Values from experiment

formula	unit cell volume (experimental) [Å³]
Mn3WO6 (Ni3TeO6-type, R3, hexagonal axes, Z = 3, 290 K, hexagonal setting, combined synchrotron X-ray and neutron powder Rietveld refinement)	345
SrB2S4 (R-3, hexagonal axes, 63 atoms per cell, diffraction)	1381
Nd2Zn3Ge6 (Cmcm, 44 atoms per cell, 293 K, diffraction)	859.3
NHS (Pnma, 48 atoms per cell, diffraction)	659.5
C9H10Br2O (P-1, 44 atoms per cell, 150 K, diffraction)	495.3
AmBrO (P4/nmm, 6 atoms per cell, diffraction)	121.2
CuSe3I (rhombohedral, R-3m, hexagonal axes, Z = 18, hexagonal cell)	2437
NbN (fcc, Fm-3m, 8 atoms per cell)	85.18